| formula | space group | system | theory | remark | result | measured |
|---|---|---|---|---|---|---|
| FeGaNa₂Te₄ | I4̄2m | - | r2SCAN+rVV10 | - | V/N 28.0 Å3/atom | - |
| HNa₂SbSr | P4/mbm | - | r2SCAN+rVV10 | - | formation energy per atom -0.72 eV atom⁻¹ | - |
| SrHfO3 | Pm-3m | at 20 GPa | rev-vdW-DF2 | - | harmonic mean of the directional hole effective masses 1.108 m0 | - |
| ordered Sn₀.₇₅Si₀.₂₅C | P4̄3m | - | WC | - | harmonic mean of the directional hole effective masses 0.504 m0 | - |
| fluorite cadmium(II) fluoride | Fm3̄m | +2.4% biaxial strain in the (001) plane | LDA | - | computed min. direct gap 3.131 eV | unstrained CdF2 (Fm-3m): smallest direct gap = 8.4 eV |
| antiperovskite CInY₃ | - | - | r²SCAN | - | net magnetization 0.00 μ_B/atom | - |
| InAl2As3 | Imm2 | - | PBEsol | without LO-TO splitting | top zone-centre optical mode 351 1/cm | - |
| H₂NZr₂ | P3̄m1 | - | r²SCAN | - | computed bandgap 0.00 eV | - |
| Be₂CoPt | Fm3̄m | - | r²SCAN | - | formation energy per atom -0.56 eV atom⁻¹ | - |
| CoCuF₆ | P2₁/c | - | r2SCAN+U | - | computed lowest direct bandgap 1.77 eV | - |
| Nb2VB6 | R-3m | - | PET-OMAD-S (machine-learned potential) | - | polycrystalline transverse sound velocity 5.552 km/s; elastic Debye temperature θD 885.8 K | - |
| As₂Mg₂Sr | I4/mmm | - | r²SCAN | - | net magnetization 0.00 μ_B/atom | - |
| arsenic selenide (As₂Se₃) | R3̄m | temperature: 600, doping: 20 | r2SCAN with spin-orbit coupling | - | maximum n-type power factor at 600 K (τ = 10 fs) 49.5 μW/(cm K²); conductivity effective mass at a hole concentration of 10²⁰ cm⁻³ and 600 K 0.32 m0; maximum p-type power factor at 600 K (τ = 10 fs) 51.8 μW/(cm K²); peak thermoelectric power factor (PF) for holes along the most favourable axis at 600 K with a constant relaxation time of 10 fs 56.4 μW/(cm K²) | - |
| AsBa₃N | P6₃/m | - | r²SCAN | - | electronic contribution to the dielectric constant 8.74 | - |
| CuP₅Sn₃Zn | C2 | - | r2SCAN+rVV10 | - | net magnetization 0.00 μ_B/atom | - |
| MgIn2HfO6 | P-3m1 | +1.5% uniaxial strain along [11-20] | r²SCAN | - | εs 19.4 | - |
| silicon monotelluride (SiTe) | R3m | - | PBE | - | V/N 25.3 Å3/atom | - |
| ordered Zr₀.₅Ti₀.₅C | R3̄m | Hf-for-Zr substitution, 1 in 7 | PET-MAD-S 1.6 (machine-learned potential) | - | energy of substitution -0.26 eV | - |
| BCNiY | P4/nmm | - | PBE | - | crystal density 5.82 g cm⁻³; ΔE vs. competing phases -25 meV atom⁻¹; cohesive energy 6.29 eV atom⁻¹; total density of states (TDOS) at EF 0.19 per eV per atom | - |
| CsCl-type cesium iodide | Pm3̄m | - | PBE | - | computed bandgap 3.69 eV | band gap = 6.4 eV (B2 (CsCl type), at zero pressure) |
| beta-brass (CuZn) | Pm3̄m | - | PBE | - | V/N 13.1 Å3/atom | volume = 12.77 Å³/atom (diffraction) |
| Al₂As₂InP | P3m1 | -2.25% uniaxial strain along [1-100], other dimensions held | HSE06@PBE | - | computed min. direct gap 1.688 eV | - |
| AsIrLi₂ | F4̄3m | - | r²SCAN | - | formation energy per atom -0.45 eV atom⁻¹ | - |
| LiTlSb | F-43m | - | r²SCAN | - | planar-surface αs 27 %; plasmonic figure of merit −ε′/ε″ at 300 nm 1.34; reflectance (300 nm) 63 %; light transmittance τv of a layer of thickness 10 nm under daylight illumination 25 % | - |